Calculated properties

According to DFT-HSE06, copper(I) tetrathiophosphate (Cu3PS4) [I-42m] has a computed electronic band gap of 2.13 eV. At the DFT-HSE06 level, CdV2O5Cl2 [C2/m] shows a computed electronic band gap of 1.54 eV. According to DFT-HSE06, Li6 S9 Sb4 [C2/m] has a computed electronic band gap of 0.77 eV. According to DFT-HSE06, Cs1 Na1 Se1 [P4/nmm] has a computed electronic band gap of 3.00 eV. At the PBEsol+U level, BaSrTi2O6 [I4mm] shows a computed electronic band gap of 2.07 eV. When Ba0.5Sr0.5TiO3 (alloy, Pm-3m) is measured, the optical gap is 3.96 eV (film). At the HSE06@PBE level, vacancy-ordered double perovskite Cs2SnCl6 [Fm-3m] (at 3 GPa) shows a computed electronic band gap of 3.68 eV. Experimentally, Cs2SnCl6 (vacancy-ordered double perovskite, Fm-3m) at ambient pressure has a band gap of 3.9 eV. At the r2SCANh level, B1 magnesium sulphide shows a computed electronic band gap of 4.06 eV. At the DFT-PBE level, K2PtAs2 [Cmcm] (no spin) shows a computed electronic band gap of 0.15 eV. At the r2SCAN+U level, F6 Li1 Mg1 Mo1 [Cm] shows a computed electronic band gap of 4.55 eV. According to DFT-HSE06, thorium oxide sulfide (ThOS) [P4/nmm] has a computed electronic band gap of 2.02 eV. As measured, it has a band gap of 2.22 eV (single crystal, single-crystal optical absorption). According to DFT-r2SCAN, Be1 Ge1 P2 [P-4m2] has a computed electronic band gap of 0.57 eV. At the r2SCAN+rVV10 level, P3 Zr4 [R-3m] shows a computed electronic band gap of 0.00 eV. According to r2SCAN+rVV10, Na3 Sb3 Sn1 Te7 [R3] has a computed electronic band gap of 0.79 eV. At the DFT-r2SCAN level, Ag1 Bi1 O6 Ti2 [R3] shows a computed electronic band gap of 2.40 eV. According to GW (G0W0@PBEsol), cadmium(II) telluride (CdTe) has a computed electronic band gap of 1.32 eV. As measured, it has a band gap of 1.45 eV (cubic). At the DFT-PBEsol level, the (11-20) facet of Al1 Cu1 Ni1 [P3m1] (6.7 Å slab) shows a computed electronic band gap of 0.00 eV. At the DFT-PBE level, PrNi2Ge2 [P4/nmm] (remark: 4f levels left out) shows a computed electronic band gap of 0.00 eV. At the DFT-HSE06 level, anatase-type zirconium oxide shows a computed electronic band gap of 5.58 eV. Experiment gives ZrO2 (phase not stated) a band gap of 5.8 eV (indirect). According to an optimally tuned hybrid with spin-orbit coupling, Au2 Ba3 O6 [C2/m] has a computed electronic band gap of 3.59 eV. According to r2SCAN+rVV10, NbHTe2 [R3m] has a computed electronic band gap of 1.17 eV. At the HSE06@PBE level, perovskite potassium magnesium trifluoride [Pm-3m] shows a computed electronic band gap of 9.53 eV. At the DFT-r2SCAN level, Nb1 O4 W1 [P2_1] shows a computed electronic band gap of 0.17 eV. At the DFT-r2SCAN level, Ir4 Mg1 Mn2 Zn1 [P4/mmm] shows a computed electronic band gap of 0.00 eV. At the DFT-PBEsol level, Ag4 Cr3 K2 O12 [P1] shows a computed electronic band gap of 1.44 eV. According to DFT-HSE06, cubic perovskite RbPbCl3 [Pm-3m] has a computed electronic band gap of 2.65 eV. At the DFT-HSE06 level, lithium calcium borate (LiCaBO3) [P-1] shows a computed electronic band gap of 6.48 eV. At the DFT-HSE06 level, Al2 Ga1 In2 P5 [I-4m2] shows a computed electronic band gap of 2.20 eV. According to GW (G0W0@PBE), N2 Sc1 Y1 [R3m] has a computed electronic band gap of 3.04 eV. According to DFT-HSE06, Au3 La1 O6 [R-3m] has a computed electronic band gap of 2.72 eV. At the HSE06@PBE level, 3C-SiC [F-43m] (+1.2% uniaxial strain along [110]) shows a computed electronic band gap of 2.16 eV. When unstrained SiC (3C, F-43m) is measured, the band gap is 2.36 eV (approximate). According to r2SCAN+rVV10, As1 La1 Sr1 Te1 [P4/mmm] has a computed electronic band gap of 0.43 eV. According to DFT-HSE06, B1 In1 N1 Sb1 [R3m] has a computed electronic band gap of 0.00 eV.